Simulation summary

compound & space group & case & functional & result & measured \\
\hline
monoclinic Y5Au & C2/m & - & r²SCAN & convex hull distance ΔE_hull 96 meV per atom; cohesive energy (E_coh) 4.26 eV per atom; electronic density of states at the Fermi level N(EF) 0.91 per eV per atom; band value of the electronic specific heat coefficient 12.84 mJ/(mol K²); crystallographic density Dx 5.89 g/cc; spin-orbit-corrected formation energy per atom -0.268 eV per atom & - \\
orthorhombic Hf4PtN2 & Cmcm & - & r²SCAN & convex hull distance ΔE_hull 34 meV per atom; cohesive energy (E_coh) 7.31 eV per atom; electronic density of states at the Fermi level N(EF) 0.43 per eV per atom; band value of the electronic specific heat coefficient 7.00 mJ/(mol K²); crystallographic density Dx 14.65 g/cc; spin-orbit-corrected formation energy per atom -1.489 eV per atom & - \\
rhombohedral PdPt3In4 & R3 & - & r²SCAN & convex hull distance ΔE_hull 67 meV per atom; cohesive energy (E_coh) 4.39 eV per atom; electronic density of states at the Fermi level N(EF) 0.28 per eV per atom; band value of the electronic specific heat coefficient 5.20 mJ/(mol K²); crystallographic density Dx 13.32 g/cc; spin-orbit-corrected formation energy per atom -0.517 eV per atom & - \\
monoclinic Y4Ni6Al23 & C2/m & - & r²SCAN & convex hull distance ΔE_hull 4 meV per atom; cohesive energy (E_coh) 4.39 eV per atom; electronic density of states at the Fermi level N(EF) 0.25 per eV per atom; band value of the electronic specific heat coefficient 19.5 mJ/(mol K²); crystallographic density Dx 4.12 g/cc & - \\
tetragonal LaPdPO & P4/nmm & - & r²SCAN & convex hull distance ΔE_hull 15 meV per atom; cohesive energy (E_coh) 5.66 eV per atom; electronic density of states at the Fermi level N(EF) 0.34 per eV per atom; band value of the electronic specific heat coefficient 3.20 mJ/(mol K²); crystallographic density Dx 6.76 g/cc & - \\
tetragonal YFe4As2 & P42/mnm & - & r²SCAN & convex hull distance ΔE_hull 106 meV per atom; cohesive energy (E_coh) 4.52 eV per atom; electronic density of states at the Fermi level N(EF) 0.43 per eV per atom; band value of the electronic specific heat coefficient 7.14 mJ/(mol K²); crystallographic density Dx 7.20 g/cc & - \\
tetragonal Ni2AgZn3 & P4/mmm & - & r²SCAN & convex hull distance ΔE_hull 19 meV per atom; cohesive energy (E_coh) 2.94 eV per atom; electronic density of states at the Fermi level N(EF) 0.34 per eV per atom; band value of the electronic specific heat coefficient 4.74 mJ/(mol K²); crystallographic density Dx 9.04 g/cc & - \\
orthorhombic tantalum monohydride (TaH) & Cccm & - & GGA-PBEsol & lowest q = 0 optical phonon frequency ν_opt (minus sign if imaginary) 110.3 cm-1; average linear thermal expansion coefficient at 300 K 4.953 ppm/°C; Grüneisen constant γ at 300 K 1.490; constant-pressure heat capacity (Cp) at 300 K 26.38 J/(mol K); S at 298.15 K 38.46 J/(mol K) & - \\
Ag2SiP2 & I-42d & element: Ag & r2SCAN, harmonic, at constant volume & harmonic vibrational heat capacity at 298 K calculated with r2SCAN 110.0 J/(mol K) & - \\
tetragonal Sr2CaAlO & P4/mmm & - & r2SCAN+rVV10 & convex hull distance ΔE_hull 74 meV per atom; cohesive energy (E_coh) 3.88 eV per atom; electronic density of states at the Fermi level N(EF) 0.36 per eV per atom; band value of the electronic specific heat coefficient 4.30 mJ/(mol K²); crystallographic density Dx 3.34 g/cc & - \\
monoclinic tellurium dioxide (TeO2) & C2/c & - & r2SCAN+rVV10 & CV,m at 50 K 13.5 J/(mol K); CV,m at 100 K 27.0 J/(mol K); CV,m at 200 K 45.9 J/(mol K); CV,m at 298 K 57.0 J/(mol K); CV,m at 600 K 69.3 J/(mol K); CV,m at 1000 K 72.6 J/(mol K) & TeO2 (P41212): heat capacity 63.9 J/(mol K) (298 K) \\
rhombohedral TiNb3Co7Pt & R3m & - & PBEsol+DMFT & Sommerfeld coefficient γ 57.70 mJ/(mol K²) & - \\
tetragonal LaNi2O4 & I41/a & - & PBEsol+DMFT & Sommerfeld coefficient γ 65.331 mJ/(mol K²) & - \\
Sc4PdZn2In & R-3m & - & r²SCAN & convex hull distance ΔE_hull 26 meV per atom; cohesive energy (E_coh) 3.75 eV per atom; electronic density of states at the Fermi level N(EF) 0.58 per eV per atom; band value of the electronic specific heat coefficient 10.96 mJ/(mol K²); crystallographic density Dx 5.72 g/cc & - \\
orthorhombic Y2Pt3Zn & Fmmm & - & r²SCAN & convex hull distance ΔE_hull 120 meV per atom; cohesive energy (E_coh) 5.50 eV per atom; electronic density of states at the Fermi level N(EF) 0.62 per eV per atom; band value of the electronic specific heat coefficient 8.82 mJ/(mol K²); crystallographic density Dx 11.39 g/cc; spin-orbit-corrected formation energy per atom -1.009 eV per atom & - \\
MoPt4 & I4/m & -1.2% biaxial strain in the (001) plane & PBEsol+DMFT & Sommerfeld coefficient γ 10.375 mJ/(mol K²) & - \\
rhombohedral Y3Fe7B2 & R-3m & - & r²SCAN & convex hull distance ΔE_hull 52 meV per atom; cohesive energy (E_coh) 4.91 eV per atom; electronic density of states at the Fermi level N(EF) 0.32 per eV per atom; band value of the electronic specific heat coefficient 9.0 mJ/(mol K²); crystallographic density Dx 6.62 g/cc & - \\
tetragonal Mn4VFeGe2N2 & I422 & - & PBEsol+DMFT & Sommerfeld coefficient γ 109.1 mJ/(mol K²) & - \\
monoclinic Cu2CdGeTe2S2 & C2 & - & r²SCAN & 50 K vibrational entropy 47.2 J/(mol K); 100 K vibrational entropy 119.2 J/(mol K); 200 K vibrational entropy 227.2 J/(mol K); 298 K vibrational entropy 300.8 J/(mol K); 600 K vibrational entropy 435.2 J/(mol K); 1000 K vibrational entropy 536.8 J/(mol K) & - \\
orthorhombic HfTi2N2 & Immm & - & r²SCAN & convex hull distance ΔE_hull 0.0 meV per atom; cohesive energy (E_coh) 6.74 eV per atom; electronic density of states at the Fermi level N(EF) 0.40 per eV per atom; band value of the electronic specific heat coefficient 4.75 mJ/(mol K²); crystallographic density Dx 8.16 g/cc; spin-orbit-corrected formation energy per atom -1.674 eV per atom & - \\
tetragonal Sc2IrPt3Sn4 & P-4m2 & - & r²SCAN & convex hull distance ΔE_hull 278 meV per atom; cohesive energy (E_coh) 5.10 eV per atom; electronic density of states at the Fermi level N(EF) 0.56 per eV per atom; band value of the electronic specific heat coefficient 13.2 mJ/(mol K²); crystallographic density Dx 10.81 g/cc; spin-orbit-corrected formation energy per atom -0.552 eV per atom & - \\
tetragonal LaIrAs & I41md & - & r²SCAN & convex hull distance ΔE_hull 56 meV per atom; cohesive energy (E_coh) 5.81 eV per atom; electronic density of states at the Fermi level N(EF) 0.52 per eV per atom; band value of the electronic specific heat coefficient 3.66 mJ/(mol K²); crystallographic density Dx 10.14 g/cc; spin-orbit-corrected formation energy per atom -1.159 eV per atom & - \\
monoclinic CoNi6Rh2 & C2/m & - & r²SCAN & convex hull distance ΔE_hull 24 meV per atom; cohesive energy (E_coh) 4.82 eV per atom; electronic density of states at the Fermi level N(EF) 1.06 per eV per atom; band value of the electronic specific heat coefficient 22.59 mJ/(mol K²); crystallographic density Dx 9.97 g/cc & - \\
rhombohedral Ba7CaIr2O12 & R32 & - & r²SCAN & 50 K vibrational entropy 64 J/(mol K); 100 K vibrational entropy 194 J/(mol K); 200 K vibrational entropy 425 J/(mol K); 298 K vibrational entropy 603 J/(mol K); 600 K vibrational entropy 957 J/(mol K); 1000 K vibrational entropy 1230 J/(mol K) & - \\
alpha-magnesium sulfate (MgSO4) & - & at 7.5 GPa & LDA & lowest q = 0 optical phonon frequency ν_opt (minus sign if imaginary) 162.2 cm-1; average linear thermal expansion coefficient at 300 K 7.651 ppm/°C; Grüneisen constant γ at 300 K 0.994; constant-pressure heat capacity (Cp) at 300 K 92.16 J/(mol K); S at 298.15 K 78.06 J/(mol K) & MgSO4 (Cmcm) at ambient pressure: linear thermal expansion coefficient 12.5 10⁻⁶/K (300 K, neutron powder diffraction); MgSO4 (phase not stated) at ambient pressure: heat capacity 23.06 cal/(mol K) (298 K), standard entropy 91.63 J/(mol K) (298 K) \\
triclinic VS2F5 & P1 & - & r2SCAN+U+rVV10 & convex hull distance ΔE_hull 137 meV per atom; electronic density of states at the Fermi level N(EF) 0.40 per eV per atom; band value of the electronic specific heat coefficient 7.60 mJ/(mol K²); crystallographic density Dx 2.74 g/cc & - \\
orthorhombic Cs2Au3Sb4 & Fmmm & - & r2SCAN+rVV10 & convex hull distance ΔE_hull 34 meV per atom; cohesive energy (E_coh) 3.02 eV per atom; electronic density of states at the Fermi level N(EF) 0.25 per eV per atom; band value of the electronic specific heat coefficient 5.40 mJ/(mol K²); crystallographic density Dx 7.30 g/cc; spin-orbit-corrected formation energy per atom -0.342 eV per atom & - \\
cubic Sr4Mg6F19 & I23 & - & r²SCAN & convex hull distance ΔE_hull 93 meV per atom; cohesive energy (E_coh) 5.02 eV per atom; electronic density of states at the Fermi level N(EF) 0.07 per eV per atom; band value of the electronic specific heat coefficient 4.6 mJ/(mol K²); crystallographic density Dx 3.71 g/cc & - \\
tetragonal Sc5Mg & P4/mmm & - & r²SCAN & convex hull distance ΔE_hull 32 meV per atom; cohesive energy (E_coh) 3.62 eV per atom; electronic density of states at the Fermi level N(EF) 0.62 per eV per atom; band value of the electronic specific heat coefficient 8.82 mJ/(mol K²); crystallographic density Dx 2.78 g/cc & - \\
trigonal Sc3N2 & P-3m1 & - & r²SCAN & convex hull distance ΔE_hull 13 meV per atom; cohesive energy (E_coh) 6.08 eV per atom; electronic density of states at the Fermi level N(EF) 0.32 per eV per atom; band value of the electronic specific heat coefficient 3.80 mJ/(mol K²); crystallographic density Dx 3.82 g/cc & - \\
tetragonal Sr2MgAu4Si3 & P-4m2 & - & r²SCAN & convex hull distance ΔE_hull 41 meV per atom; cohesive energy (E_coh) 3.87 eV per atom; electronic density of states at the Fermi level N(EF) 0.42 per eV per atom; band value of the electronic specific heat coefficient 10.0 mJ/(mol K²); crystallographic density Dx 8.66 g/cc; spin-orbit-corrected formation energy per atom -0.598 eV per atom & - \\
orthorhombic WRu & Pmma & - & PBEsol+DMFT & Sommerfeld coefficient γ 4.948 mJ/(mol K²) & - \\